1. Y3Co4Ga2 (space group C2/m): DFT-r2SCAN (remark: metallic, and in good metals electrons carry most of the heat) B/G 2.80, v_l 4.58 km/s, transverse wave speed c_T 2.25 km/s, average sound velocity 2.53 km/s, θ_D 286 K, κ_L,min 0.73 W m-1 K-1
2. Sc2MgPd4Al (space group R-3m, no. 166): DFT-r2SCAN (remark: metallic, and in good metals electrons carry most of the heat) B/G 3.13, v_l 4.98 km/s, transverse wave speed c_T 2.36 km/s, average sound velocity 2.65 km/s, θ_D 311 K, κ_L,min 0.84 W m-1 K-1
3. Ba2GaSbO6 (space group Fm-3m): DFT-r2SCAN B/G 1.76, v_l 6.25 km/s, transverse wave speed c_T 3.55 km/s, average sound velocity 3.95 km/s, θ_D 499 K, κ_L,min 1.3 W m-1 K-1
4. Zr6AgIn5 (space group Cmmm): DFT-r2SCAN (remark: metallic, and in good metals electrons carry most of the heat) B/G 2.18, v_l 4.58 km/s, transverse wave speed c_T 2.44 km/s, average sound velocity 2.73 km/s, θ_D 292 K, κ_L,min 0.68 W m-1 K-1
5. Fe2Pd3Au (space group P4/mmm): DFT-r2SCAN (remark: metallic, and in good metals electrons carry most of the heat) B/G 3.53, v_l 4.45 km/s, transverse wave speed c_T 2.02 km/s, average sound velocity 2.28 km/s, θ_D 278 K, κ_L,min 0.79 W m-1 K-1
6. Ti8Rh7Al15 (space group Imm2, no. 44): DFT-r2SCAN (remark: metallic, and in good metals electrons carry most of the heat) B/G 1.69, v_l 7.14 km/s, transverse wave speed c_T 4.11 km/s, average sound velocity 4.56 km/s, θ_D 551 K, κ_L,min 1.4 W m-1 K-1
7. Ti4CrRh3 (space group P4/mmm): DFT-r2SCAN (remark: metallic, and in good metals electrons carry most of the heat) B/G 3.67, v_l 5.63 km/s, transverse wave speed c_T 2.52 km/s, average sound velocity 2.84 km/s, θ_D 347 K, κ_L,min 1.0 W m-1 K-1
8. C4H12CaO10 (space group P-1, no. 2): r²SCAN+rVV10 B/G 3.12, v_l 5.37 km/s, transverse wave speed c_T 2.54 km/s, average sound velocity 2.86 km/s, θ_D 417 K, κ_L,min 1.4 W m-1 K-1
9. RhSi3P2 (space group P1): DFT-r2SCAN B/G 1.47, v_l 7.67 km/s, transverse wave speed c_T 4.58 km/s, average sound velocity 5.07 km/s, θ_D 591 K, κ_L,min 1.4 W m-1 K-1
10. RhBi2 (space group C2/m, no. 12): r²SCAN+rVV10 (remark: metallic, and in good metals electrons carry most of the heat) B/G 3.81, v_l 2.41 km/s, transverse wave speed c_T 1.06 km/s, average sound velocity 1.20 km/s, θ_D 122 K, κ_L,min 0.30 W m-1 K-1
11. YAg4Au (space group F-43m, no. 216): DFT-r2SCAN (remark: metallic, and in good metals electrons carry most of the heat) B/G 3.62, v_l 3.67 km/s, transverse wave speed c_T 1.65 km/s, average sound velocity 1.86 km/s, θ_D 207 K, κ_L,min 0.54 W m-1 K-1
12. ScAg2Zn2 (space group Cm, no. 8): DFT-r2SCAN (remark: metallic, and in good metals electrons carry most of the heat) B/G 3.27, v_l 4.18 km/s, transverse wave speed c_T 1.95 km/s, average sound velocity 2.20 km/s, θ_D 256 K, κ_L,min 0.69 W m-1 K-1
13. Cu2GaAlSe4 (space group I-42m): DFT-r2SCAN B/G 2.29, v_l 4.68 km/s, transverse wave speed c_T 2.46 km/s, average sound velocity 2.75 km/s, θ_D 294 K, κ_L,min 0.69 W m-1 K-1
14. Sr2Pd4Zn3Ge (space group P-4m2, no. 115): DFT-r2SCAN (remark: metallic, and in good metals electrons carry most of the heat) B/G 5.76, v_l 3.74 km/s, transverse wave speed c_T 1.41 km/s, average sound velocity 1.60 km/s, θ_D 176 K, κ_L,min 0.50 W m-1 K-1
15. Heusler CeCu2In: DFT-r2SCAN (remark: metallic, and in good metals electrons carry most of the heat) B/G 2.11, v_l 3.96 km/s, transverse wave speed c_T 2.14 km/s, average sound velocity 2.38 km/s, θ_D 265 K, κ_L,min 0.64 W m-1 K-1
16. Ba2CuSi2O7 (space group P-421m, no. 113): DFT-r2SCAN B/G 2.17, v_l 5.73 km/s, transverse wave speed c_T 3.06 km/s, average sound velocity 3.42 km/s, θ_D 410 K, κ_L,min 1.1 W m-1 K-1
17. BaPtSb (space group I41md): r²SCAN+rVV10 (remark: metallic, and in good metals electrons carry most of the heat) B/G 2.43, v_l 3.55 km/s, transverse wave speed c_T 1.83 km/s, average sound velocity 2.05 km/s, θ_D 199 K, κ_L,min 0.43 W m-1 K-1 [measured: BaPtSb (P-6m2): Debye temperature = 186 K (single crystal, calorimetric, low-temperature specific heat)]
18. Na2S (space group P63/mmc, no. 194): DFT-r2SCAN B/G 2.84, v_l 4.64 km/s, transverse wave speed c_T 2.27 km/s, average sound velocity 2.55 km/s, θ_D 280 K, κ_L,min 0.69 W m-1 K-1
19. Ca5Au2Sb (space group I4/mcm): DFT-r2SCAN (remark: metallic, and in good metals electrons carry most of the heat) B/G 2.00, v_l 3.56 km/s, transverse wave speed c_T 1.95 km/s, average sound velocity 2.17 km/s, θ_D 211 K, κ_L,min 0.44 W m-1 K-1
20. Co2Te (space group Cmcm, no. 63): r²SCAN+rVV10 (remark: metallic, and in good metals electrons carry most of the heat) B/G 1.35, v_l 3.22 km/s, transverse wave speed c_T 1.96 km/s, average sound velocity 2.17 km/s, θ_D 247 K, κ_L,min 0.58 W m-1 K-1
21. Nb4CoNi (space group I422, no. 97): DFT-r2SCAN (remark: metallic, and in good metals electrons carry most of the heat) B/G 3.29, v_l 5.77 km/s, transverse wave speed c_T 2.68 km/s, average sound velocity 3.02 km/s, θ_D 361 K, κ_L,min 1.0 W m-1 K-1
22. ScMoAl (space group Imma): DFT-r2SCAN (remark: metallic, and in good metals electrons carry most of the heat) B/G 1.89, v_l 6.58 km/s, transverse wave speed c_T 3.67 km/s, average sound velocity 4.09 km/s, θ_D 464 K, κ_L,min 1.1 W m-1 K-1
23. α-SrGe(PO4)2: DFT-r2SCAN B/G 1.50, v_l 6.41 km/s, transverse wave speed c_T 3.80 km/s, average sound velocity 4.21 km/s, θ_D 544 K, κ_L,min 1.5 W m-1 K-1
24. AuSn3As2 (space group Immm, no. 71): DFT-r2SCAN (remark: metallic, and in good metals electrons carry most of the heat) B/G 2.55, v_l 3.62 km/s, transverse wave speed c_T 1.84 km/s, average sound velocity 2.06 km/s, θ_D 214 K, κ_L,min 0.49 W m-1 K-1